Formula	Space group	System	observed	Theory	WF [eV]
Ti3Be2Si3	Cmcm	(001) surface	-	r2SCAN	4.96
orthorhombic MgRuIn₂(010) surface	Cmcm, no. 63	d_slab = 10.5 Å	-	r²SCAN+rVV10	3.21
FePtNi2	I-4m2	(100) surface, 7.3 Å film	-	HSE06	4.56
B1 ScP(100) surface	-	ScP termination above ScP	-	r2SCAN	4.42
LaIrPtSi2	P4/nmm	(100) surface, 8.4 Å film	-	WC	4.18
tetragonal Mo₂MnB₂(301) surface	P4/mbm, no. 127	-	-	r2SCAN	4.39
tetragonal TiMo₅Si₂(100) surface	P-4m2, no. 115	Mo termination above Mo₂Si	-	r2SCAN	3.98
triclinic Mn₂Fe₅(1-10) surface	P-1, no. 2	-	-	r2SCAN	3.88
A15 Ta₃Au(210) surface	-	-	-	r2SCAN	4.38
trigonal Mg₂NbRh₃(0001) surface	P-3m1, no. 164	a half-occupied layer of Rh termination above Mg	-	r2SCAN	3.95
anti-CdCl2-type Y₂C(0001) surface	-	-	Y2C (R-3m): work function 2.9 eV (polycrystal, photoelectron spectroscopy)	r²SCAN+rVV10	4.00
Fe3Si4	C2/m	(100) surface, ending in Si over Fe	-	r2SCAN	4.70
Zr2W3Re	R-3m	(12-32) surface	-	r2SCAN	3.85
monoclinic La₃IrPt₂(100) surface	C2/m, no. 12	d_slab = 20.6 Å	-	HSE06	3.12
O3-LiTiS₂(10-17) surface	-	-	-	r2SCAN	3.84
MoPt2Ag	P4/mmm	(110) surface, 3.9 Å film	-	r²SCAN+SOC	4.93
orthorhombic CoPd₂Se₂(110) surface	Ibam, no. 72	a half-occupied layer of Se termination above 2 Pd	-	r2SCAN	4.78
tetragonal V₃Tc₂(103) surface	I4/mmm, no. 139	-	-	r2SCAN	4.30
monoclinic BaAgAuBi₂(100) surface	P2₁/m, no. 11	Au termination above Ba	-	r²SCAN+rVV10	3.85